Simulation summary

orthorhombic B$_4$BiAsSb$_2$ [No. 38] (biaxial ε$_∥$ = +1.6%, (001) plane) was studied in GW (G₀W₀@HSE06), where its computed band gap equals 0.93 eV.
Within HSE06, rhombohedral EuPaN$_2$ [No. 166] is found to have a computed band gap of 0.00 eV.
trigonal Ag$_2$FeInO$_4$ [No. 164] was studied in r2SCAN+U, where its computed band gap equals 1.06 eV.
Within HSE06, cubic RbH [No. 221] is found to have a computed band gap of 3.32 eV. Experiment gives RbH (Fm-3m) a band gap of 4.91 eV (powder, optical transmission).
Within HSE06, Li2MgHfS4 [I-4m2] is found to have a computed band gap of 1.76 eV.
In2O3 [C2/m] was studied in HSE06, where its computed band gap equals 2.52 eV. Measurements on In2O3 (bixbyite) find an optical gap of 3.7 eV (onset of strong direct absorption, not the fundamental gap, optical absorption).
Within PBEsol, orthorhombic ZnSiPSb [No. 24] is found to have a computed band gap of 0.37 eV.
Within HSE06, PmAcS3 [Pnma] (remark: 4f levels left out) is found to have a computed band gap of 1.83 eV.
Within GW (G₀W₀@r2SCAN), trigonal Bi$_2$Ge$_2$S$_5$ [No. 164] is found to have a computed band gap of 1.01 eV.
monoclinic TlLa(CO$_3$)$_2$ [No. 15] was studied in HSE06, where its computed band gap equals 5.73 eV.
Within HSE06, hexagonal Ba$_3$MoN$_3$ [No. 176] is found to have a computed band gap of 0.00 eV.
tetragonal CaTl$_2$GeSe$_4$ [No. 121] was studied in r2SCAN, where its computed band gap equals 1.15 eV.
NaCa3RuO6 [R-3c] was studied in r2SCAN, where its computed band gap equals 1.52 eV.
monoclinic CuScF$_6$ [No. 8] was studied in r2SCAN+U, where its computed band gap equals 2.10 eV.
tetragonal RuAl [No. 123] was studied in SOGGA, where its computed band gap equals 0.00 eV. Measurements on RuAl (Pm-3m) find a band gap of 0 eV (metallic, no gap).
Within HSE06, tetragonal RbKCu$_2$C$_4$ [No. 115] is found to have a computed band gap of 3.28 eV.